Computed values

Formula & Space group & System & Functional & Remark & Result & experimental value \\
\hline
BaGeTeO$_{6}$ & P$\bar{6}$c2 & - & r2SCAN meta-GGA & without LO-TO splitting & highest phonon wavenumber at q = 0 (without LO–TO splitting) 734 1/cm & - \\
CdClI & C2/m & - & rev-vdW-DF2 & - & heat of formation -1.05 eV atom⁻¹ & - \\
La$_{2}$Ir$_{3}$PtSi$_{4}$ & P$\bar{4}$m2 & - & r2SCAN meta-GGA & - & elastic modulus c$_{11}$ 250 GPa; elastic modulus c$_{12}$ 121 GPa; elastic modulus c$_{13}$ 139 GPa; elastic modulus c$_{33}$ 258 GPa; elastic modulus c$_{44}$ 87.6 GPa; elastic modulus c$_{66}$ 44.8 GPa & - \\
YRh$_{2}$Ga$_{2}$ & P4/nmm & - & r2SCAN meta-GGA & - & plasma energy ħω_p 4.32 eV; root-mean-square Fermi velocity 5.26 ×10⁵ m/s; ρ$_{0λ}$ product 14.5 ×10⁻¹⁶ Ω m²; lowest Drude plasma frequency 3.44 eV; maximum plasma energy ħω_p 4.69 eV; product of resistivity and electron mean free path along the most favourable axis 12.3 ×10⁻¹⁶ Ω m² & - \\
FeBO$_{3}$ & Pnma & - & r2SCAN+U shifted to the HSE06 gap & - & RI (long-wavelength limit) 2.04; high-frequency relative permittivity 4.16; real refractive index (589 nm) 2.13; birefringence in the long-wavelength limit 0.032; Δn(589 nm) 0.037; V$_{d}$ 14 & FeBO3 (calcite type, R-3c): refractive index 2.1 (single crystal, at 525 nm) \\
Ba2La2Cu2Ti2O11 & P4/mmm & - & r2SCAN meta-GGA & - & energy separation to the next valence band of the same spin 0.00 eV & - \\
In0.0625Ga0.9375As0.625Sb0.375/Al0.875Ga0.125As on GaAs(001) & - & - & HSE06 + SOC & - & conduction band offset (Al$_{0.875}$Ga$_{0.125}$As relative to In$_{0.0625}$Ga$_{0.9375}$As$_{0.625}$Sb$_{0.375}$) 0.0965 eV; valence band offset (In$_{0.0625}$Ga$_{0.9375}$As$_{0.625}$Sb$_{0.375}$ relative to Al$_{0.875}$Ga$_{0.125}$As) 1.10 eV; calculated E$_{g}$(In$_{0.0625}$Ga$_{0.9375}$As$_{0.625}$Sb$_{0.375}$) 0.772 eV; calculated E$_{g}$(Al$_{0.875}$Ga$_{0.125}$As) 1.96 eV & - \\
OsPt–a-ZrO$_{2}$ interface & - & - & r2SCAN with HSE06 band edges & a learned potential made the glass; doubtful & hole barrier height 3.11 eV & - \\
CsCdP & P6$_{3}$/mmc & - & r2SCAN meta-GGA & - & lowest optical phonon frequency at Γ (imaginary shown as negative) 42.55 1/cm & - \\
K$_{3}$Nd$_{2}$SbTe$_{6}$ & C2/m & - & r2SCAN+rVV10 shifted to the HSE06 gap & - & refractive index n for 589 nm light polarised normal to (001) 2.93; n$_{a}$(589 nm) 3.57; refractive index along the b axis at 589 nm 3.58 & - \\
NiV$_{2}$O$_{6}$ & P2$_{1}$/c & transition: Néel & HSE06 fit to orders, Monte Carlo & - & T_N (HSE06, fit to magnetic configurations) 10 K & NiV2O6 (P-1): Néel temperature 16.4 K \\
C$_{8}$H$_{18}$Br$_{4}$Si$_{2}$ & P$\bar{1}$ & - & r2SCAN+rVV10 & - & dE_g/dP -86.4 meV/GPa; calculated band gap volume deformation potential 0.84 eV; calculated a$_{V}$ (lowest direct gap) 0.77 eV; bulk modulus 9.7 GPa & - \\
BiU$_{3}$O$_{4}$ & P4/mmm & - & HSE06 hybrid DFT & - & calculated band gap 0.00 eV & - \\
NaCl-type HoSb & - & - & r2SCAN+rVV10 & - & plasma energy ħω_p 2.47 eV; root-mean-square Fermi velocity 7.74 ×10⁵ m/s; ρ$_{0λ}$ product 63.2 ×10⁻¹⁶ Ω m² & - \\
MnAu$_{3}$Zn$_{4}$ & I4/mmm & - & r2SCAN + SOC & - & MAE per unit volume -0.43 MJ/m³; magnetocrystalline anisotropy (MCA) -0.33 meV per magnetic atom; spin magnetization μ₀M 0.39 T & - \\
ordered Rb0.25K1.75O & Imm2 & - & r2SCAN meta-GGA & - & heat of formation -1.11 eV atom⁻¹ & - \\
ZrSSe on MoSTe & - & - & r2SCAN+rVV10 & unreliable, as it has next to no gap & E$_{b}$ 16.48 meV Å⁻²; d$_{int}$ 3.682 Å; interfacial dipole 0.57 eV & - \\
YBiO4 & P21/c & - & r2SCAN meta-GGA & - & calculated band gap 1.39 eV & - \\
La2Ir4InSb3 & P-4m2 & - & r2SCAN meta-GGA & - & average net Bader charge per La atom 1.63 e; average net Bader charge per Ir atom -1.16 e; average net Bader charge per In atom 0.54 e; average net Bader charge per Sb atom 0.28 e & - \\
BaHfAs$_{2}$ & R$\bar{3}$m & - & HSE06 hybrid DFT & - & calculated band gap 0.00 eV & - \\
Cs$_{2}$Sr$_{3}$Cl$_{8}$ & C2/m & - & r2SCAN + SOC & - & SOC-induced valence-band spin splitting 0.00 meV; linear spin-splitting coefficient for holes 0.00 eV Å; conduction-electron spin splitting 0.00 meV; coefficient α of the linear-in-k spin splitting in the conduction band 0.00 eV Å & - \\
TaGa$_{2}$ & Cmcm & - & r2SCAN meta-GGA & - & shear modulus 98 GPa; Young's modulus 241 GPa & - \\
Ba$_{2}$TaNbO$_{7}$ & Cm & - & MACE-MPA-0+D3(BJ) (machine-learned potential) & - & isotropic shear modulus μ (Hill approximation) 18.09 GPa; Hill-averaged Young's modulus 48.57 GPa; maximum zone-centre phonon frequency ω$_{max}$ of the modelled cell 866.8 1/cm; Poisson's ratio ν$_{H}$ in the Hill approximation 0.343; isotropic aggregate V$_{P}$ 3.958 km/s; transverse wave speed c$_{T}$ in a polycrystalline solid 1.937 km/s & - \\
V$_{3}$CrMn$_{2}$ & P4/mmm & - & r2SCAN meta-GGA & - & ε′(633 nm) 9.8; absorptive part ε$_{2}$ of the complex permittivity for 633 nm light 19 & - \\